- PrO (Fm-3m, Z = 4, powder): unit-cell volume (measured) 127.3 Å³, or 15.92 Å³ per atom
- AlPO4 (C2, 72 atoms per cell, diffraction): unit-cell volume (measured) 1132 Å³, or 15.72 Å³ per atom
- Nb5Ga3 (W5Si3 type, I4/mcm, 32 atoms per cell): unit-cell volume (measured) 538.9 Å³, or 16.84 Å³ per atom
- Rb2ThSi3O9 (P63/m, Z = 2, 293 K, diffraction): unit-cell volume (measured) 490.2 Å³, or 16.34 Å³ per atom
- Rb3Bi (Na3As type, P63/mmc, Z = 2): unit-cell volume (measured) 409.1 Å³, or 51.13 Å³ per atom
- As2NiO4 (Pb3O4 type, P42/mbc, Z = 4): unit-cell volume (measured) 379.7 Å³, or 13.56 Å³ per atom
- Na2MnSn2C6N12 (P-31m, 23 atoms per cell, 298 K, diffraction): unit-cell volume (measured) 297 Å³, or 12.91 Å³ per atom
- Cs2SnCl6 (cubic vacancy-ordered perovskite, Fm-3m, Z = 4, powder XRD): unit-cell volume (measured) 1116 Å³, or 31.00 Å³ per atom